First-principles data

amorphous Si75Zr25 oxynitride with 56% N / r2SCAN+rVV10 (remark: a learned potential made the glass) / vibrational entropy at 300 K: 1.58 k_B per atom / zero-point energy: 99.3 meV/atom
hexagonal intermetallic NbAg2 (space group P6/mmm) / PBEsol+DMFT / electronic heat capacity coefficient γ: 2.328 mJ/(mol K²)
cubic intermetallic TaCo2 (space group Fd-3m) / PBEsol+DMFT / electronic heat capacity coefficient γ: 17.769 mJ/(mol K²)
orthorhombic intermetallic V12Al3Sn (space group Pmmm) / DFT-r2SCAN / energy above hull: 86 meV/atom / cohesive energy: 4.54 eV/atom / states at Fermi level: 1.04 per eV per atom / unenhanced Sommerfeld coefficient: 39.2 mJ/(mol K²) / density: 5.89 g/cm³ / formation energy with spin-orbit coupling: -0.160 eV/atom
orthorhombic lithium palladium hydride (Li2PdH5) (space group Cmcm) / DFT-r2SCAN / energy above hull: 51 meV/atom / cohesive energy: 2.63 eV/atom / states at Fermi level: 0.04 per eV per atom / unenhanced Sommerfeld coefficient: 0.72 mJ/(mol K²) / density: 2.87 g/cm³
zinc-blende aluminum arsenide (AlAs) / DFT-r2SCAN / volume at 300 K: 23.03 Å³/atom / density at 300 K: 3.67 g/cm³ / static bulk modulus: 76 GPa / bulk modulus at 0 K: 75 GPa / bulk modulus at 300 K: 74 GPa / heat capacity at constant pressure at 300 K: 44.0 J/(mol K); vs experiment: volume 22.67 Å³/atom (diffraction), density 3.73 g/cm³ (300 K), bulk modulus 77 GPa (zincblende), heat capacity 45.8 J/(mol K) (300 K)
orthorhombic Y4CBiSb (space group Cmcm) / r2SCAN+rVV10 / energy above hull: 27 meV/atom / cohesive energy: 5.25 eV/atom / states at Fermi level: 0.72 per eV per atom / unenhanced Sommerfeld coefficient: 11.83 mJ/(mol K²) / density: 6.41 g/cm³ / formation energy with spin-orbit coupling: -0.896 eV/atom
B19 TiAu (space group Pmma), -0.75% strain applied along the [010] axis / PBEsol+DMFT / electronic heat capacity coefficient γ: 15.468 mJ/(mol K²)
tetragonal magnesium nickel tin antimonide (Mg2Ni4SnSb) (space group P4/mmm) / r2SCAN, quasi-harmonic to first order, at constant pressure, with the electrons' part, if any / heat capacity at constant pressure at 300 K by r2SCAN: 198.4 J/(mol K)
rhombohedral Ag2GeTeO6 (space group R3) / DFT-r2SCAN / isochoric heat capacity (50 K): 49 J/(mol K) / isochoric heat capacity (100 K): 91 J/(mol K) / isochoric heat capacity (200 K): 153 J/(mol K) / isochoric heat capacity (298 K): 191 J/(mol K) / isochoric heat capacity (600 K): 231 J/(mol K) / isochoric heat capacity (1000 K): 242 J/(mol K)
GaInS2 (space group R3m) / DFT-PBEsol / lowest optical phonon at the zone centre (negative if imaginary): 61.16 cm⁻¹ / mean linear thermal expansion coefficient at 300 K: 20.16 10⁻⁶/K / thermal expansion coefficient across the c axis at 300 K: 8.911 10⁻⁶/K / thermal expansion coefficient along the c axis at 300 K: 42.64 10⁻⁶/K / mean Grüneisen parameter at 300 K: 1.577 / heat capacity at constant pressure at 300 K: 97.76 J/(mol K)
ZrSi (space group Fm-3m) / DFT-r2SCAN / mean linear thermal expansion coefficient at 300 K: 7.055 10⁻⁶/K / mean Grüneisen parameter at 300 K: 1.315 / heat capacity at constant pressure at 300 K: 44.76 J/(mol K) / entropy at 298.15 K: 50.36 J/(mol K); vs experiment: ZrSi (phase not stated): linear thermal expansion coefficient 8.3 10⁻⁶/K